formula; symmetry; system; functional; remark; result; observed
RuIr5; P4/mmm, tetragonal; -; r2SCAN; -; "Re εr at 633 nm wavelength -23; imaginary relative permittivity (2nk) at 633 nm 39"; -
Cu3Au-type Pt3In; -; +3.6% strain along [001], no Poisson relaxation; r2SCAN; -; lowest optical phonon frequency at Γ (imaginary shown as negative) 83.32 cm⁻¹; -
Lu2Ni12P7; P-6, hexagonal; -; r2SCAN; -; "free-carrier plasma frequency 1.90 eV; √⟨v_F²⟩ 1.87 ×10⁵ m/s; ρ0λ product 28.7 ×10⁻¹⁶ Ω m²; minimum plasma energy ħω_p 1.16 eV; Drude plasma energy (maximum over directions) 2.85 eV; best-axis ρλ 13.9 ×10⁻¹⁶ Ω m²"; -
Ti4NbC3N2; Immm, orthorhombic; -; isotropic Eliashberg theory in r2SCAN; -; Tc (iso. Eliashberg, r2SCAN, incl. any SOC correction) 6.0 K; -
SrCa5; Pmmn, orthorhombic; -; r2SCAN; -; bulk elastic modulus 17 GPa; -
Na2Bi2O2SSe; P4mm, tetragonal; +0.75% uniaxial strain parallel to [001]; HSE06; -; calculated bandgap 1.62 eV; -
Sr3Cu2O5; Immm, orthorhombic; -; HSE06; -; calculated lowest direct bandgap 3.28 eV; -
cubic perovskite CsCaF3; Pm-3m; -; r2SCAN; -; "band gap pressure coefficient 129 meV/GPa; calculated derivative of the band gap with respect to ln V -7.08 eV; calculated slope of the minimum direct gap vs. ln(V/V0) -6.36 eV; bulk modulus 55.0 GPa"; bulk modulus = 50.9 GPa (from measured elastic constants)
LaTaO4 (lanthanum tantalate); I4_1/a, tetragonal; +2.4% isotropic strain within the (001) plane; PBEsol; without LO-TO splitting; ω_max(Γ) 795 cm⁻¹; unstrained LaTaO4 (P21/c): highest zone-centre phonon = 832 cm⁻¹ (polycrystal, 97.5% dense, infrared reflectivity fit)
Hf4Fe3Ir; Pmmm, orthorhombic; -; r2SCAN; -; magnetic moment per atom 0.00 μ_B/atom; -
V4S9Br4; P4/nmm, tetragonal; -; r2SCAN+rVV10; -; "wavenumber shift per unit pressure of the highest-lying mode 1.7 cm-1/GPa; Gruneisen parameter of the highest phonon mode 0.05; minimum phonon Gruneisen parameter with a low-frequency cutoff of 50 cm-1 -0.1; K0 17 GPa"; -
La3Au4Zn2; Amm2, orthorhombic; -; r2SCAN; -; bulk elastic modulus 79 GPa; -
ordered Sr0.25Ca0.75O; Pm-3m, cubic; native oxygen interstitial; r2SCAN with HSE06 band edges; further charges may be stable; "zero-phonon line for hole capture in charge state -2 2.84 eV; reorganization energy for hole capture by the q = -2 defect 1.25 eV; mean energy of the phonons coupled to hole capture by a centre of charge -2 47 meV; S (Huang–Rhys, lower bound) for h⁺ capture at q = -2 26.8; classical hole capture barrier (q = -2) 0.51 eV; emission peak energy for radiative hole capture in charge state -2 1.59 eV"; -
ZrFe4Ga8; I4/mmm, tetragonal; -; r2SCAN; -; calculated bandgap 0.00 eV; -
K2HAsO4·6H2O; Cc, monoclinic; -; r2SCAN shifted to the HSE06 gap; -; "static index of refraction (electronic only) 1.48; optical permittivity ε_opt 2.19; n(589 nm) 1.49; Δn (long-wavelength limit) 0.014; birefringence at 589 nm 0.015; V-number 69"; -
NiAs-type barium monoxide; -; cerium incorporated on the barium sublattice; r2SCAN with HSE06 band edges; further charges may be stable; PL band width W(300 K) for hole capture by the +1 state 0.58 eV; -